Simulation summary

Ce2CoNi2 [C2/m] by r2SCAN meta-GGA => site moments (Ce) -0.23 μB, site moments (Co) 0.59 μB, site moments (Ni) 0.14 μB
Cmcm InI(010) on Fm-3m BaO(100) by r2SCAN+rVV10 with HSE06 band edges => valence offset (film less substrate) 0.804 eV, conduction offset (film less substrate) -1.01 eV
HfLi₂Br₂I₄ [#12] by LAK (remark: doubtful: it includes the strain energy of another functional's geometry) => formation energy -1.45 eV/atom
LaCuAgZn3 [P-6m2] by r2SCAN meta-GGA => states at the Fermi level per eV per atom of its element (La 5d) 1.15, states at the Fermi level per eV per atom of its element (La 4f) 0.12, states at the Fermi level per eV per atom of its element (Cu 3d) 0.090, states at the Fermi level per eV per atom of its element (Ag 4d) 0.051, states at the Fermi level per eV per atom of its element (Zn 3d) 0.008
Zr4NiCu [P4/mmm] by M06-SX => density of states within about 0.2 eV of the Fermi level 0.392 states/eV per atom
IrRh₃ [#65] by r2SCAN meta-GGA => mean Bader charge (Rh) 0.05 e, mean Bader charge (Ir) -0.16 e
C₁₅H₁₀CdO₆ [#13], point defect V_{C}, 4g (0.24, 0.37, 0.13) by DD-RSH-CAM => transition level above valence band (+1/0) 0.62 eV, transition level below conduction band (+1/0) 3.99 eV
BaMnCO₃F₂ [#176], evaluated at temperature T = 300 K by r2SCAN+U => cubic forces at classical thermal displacements percent of harmonic 15, four phonon percent of heat carrying phonons scattering 15, tunnelling percent of conductivity 24
C2H3KN8O2 [P-1] by r2SCAN+rVV10 => mean phonon frequency (K) 128 cm-1, mean phonon frequency (C) 979 cm-1, mean phonon frequency (O) 468 cm-1, mean phonon frequency (N) 740 cm-1, mean phonon frequency (H) 1702 cm-1
Cu₃AsS₄ [#215], point defect Cd_{Cu}, substitution level 1/12 by PET-OMat-S (machine-learned potential) => substitution energy -0.20 eV
Hf2TiCu4Si4 [C2/m], neutral Cu-on-Si antisite (next to 2 Cu, 4 Hf, 1 Si and 2 Ti), 33-atom cell by HISS => density of states within about 0.4 eV of the Fermi level 0.283 states/eV per atom
parkerite (Bi₂Ni₃S₂) by r2SCAN+rVV10 => volume 18.0 Å³/atom; vs experiment: volume 18.28 Å³/atom (diffraction)